## TmCuPb [P63mc]
r2SCAN meta-GGA results
reflectance (450 nm): 51 %
reflectance (550 nm): 58 %
reflectance (633 nm): 59 %
reflectance (650 nm): 58 %

## Sr0.5Pb0.5Sn0.75Ti0.25O3–SrGeO3 heterointerface, (001) orientation, at the in-plane lattice constant of SrTiO3
a dielectric-dependent hybrid + spin-orbit coupling results
hole barrier from the first layer into the second: 0.681 eV
computed first layer's gap: 3.816 eV
computed second layer's gap: 2.206 eV

## La2Ge2Se [R-3m]
r2SCAN+D4 results
computed band gap: 0.00 eV

## SbGa3P2As2 [R3m]
r2SCAN-L results
remark: doubtful: it includes the strain energy of another functional's geometry
energy of formation: -0.18 eV per atom

## BaCa2Bi2 [P-3m1], at 600 K
r2SCAN+rVV10 results
lattice thermal conductivity: 1.4 W/(m K)
isotopically pure lattice thermal conductivity: 1.4 W/(m K)
lattice thermal conductivity in 100 nm grains: 1.1 W/(m K)
lattice thermal diffusivity: 1.3 mm²/s
isochoric heat capacity: 1.03 MJ/(m³ K)
heat capacity weighted anharmonic linewidth percent of frequency: 2.9

## Ca2Nd2Sb2O [I4/mmm]
r2SCAN meta-GGA results
energy of formation: -1.68 eV per atom

## Ce3ZnAlS7 [P6_3]
r2SCAN meta-GGA results
bulk over shear modulus: 1.97
longitudinal sound speed: 4.61 km/s
transverse sound speed: 2.54 km/s
mean sound speed: 2.83 km/s
Debye temperature: 297 K
minimum lattice thermal conductivity: 0.67 W/(m K)

## Si2N2O glass, gold-for-silicon substitution, mean over sites
HSE06 hybrid DFT results
remark: this method missed its lab check in oxides; a learned potential made the glass; only 3 of 6 sites gave a value
vertical level above valence band (charge 0 to -1): 2.61 eV
vertical level below conduction band (charge 0 to -1): 2.26 eV
vertical level above valence band (charge -1 to 0): 0.75 eV
vertical level below conduction band (charge -1 to 0): 4.13 eV

## ZrNbCu [P4/nmm]
r2SCAN meta-GGA results
mean Bader charge (Zr): 1.09 e
mean Bader charge (Nb): -0.36 e
mean Bader charge (Cu): -0.74 e

## Ti2Mn2Ir2GaSi [P-4m2]
r2SCAN meta-GGA results
energy above hull: 100 meV/atom
cohesive energy: 5.34 eV/atom
density: 10.82 g/cm³
formation energy with spin-orbit coupling: -0.634 eV/atom

## BaAu9Bi2 [R-3m]
r2SCAN meta-GGA results
mean interband ε2 from 800 to 2500 nm: 39

## Au2S [Pn-3m], electron carriers
HSE06 + spin-orbit coupling results
Seebeck coefficient at 600 K (doping 1e+18 per cm³): -481 μV/K
Seebeck coefficient at 600 K (doping 1e+19 per cm³): -288 μV/K
Seebeck coefficient at 600 K (doping 1e+20 per cm³): -135 μV/K

## C2H12Br4HgN6 [C2/c]
r2SCAN+rVV10 results
hole mass (along b): 3.6 m_e
hole mass (at 12° from a): 4.8 m_e
hole mass (at 12° from the normal to the ab plane): 9.3 m_e

## Zr5C3As2 [R-3m]
r2SCAN meta-GGA results
ratio of the second-greatest to the greatest of the three principal plasma energies: 1
share of sunlight that a flat surface absorbs: 51 %
transmittance of daylight through a film 200 nm thick: 0.00 %
plasmonic quality −ε1/ε2 at 555 nm: 0.00
reflectance at 555 nm: 46 %
contrast of the reflectance between polarisations at 555 nm: 10 points

## CsSnSe3 [P-1]
r2SCAN + spin-orbit coupling results
remark: The undoped crystal's own electrons and holes change the coefficient by 10 μV/K or more up to 10¹⁸ per cm³ at 900 K, and the second set's often at heavier doping and lower temperature too. Those values hang on the gap, and on giving electrons and holes the same relaxation time. r2SCAN usually makes a gap too narrow. HSE06 gives these bands a gap of 1.89 eV
undoped Seebeck coefficient (900 K): -575 μV/K

## alpha-KNO3
r2SCANh results
volume: 15.5 Å³ per atom
experimental value: volume = 15.96 Å³/atom (298 K, diffraction)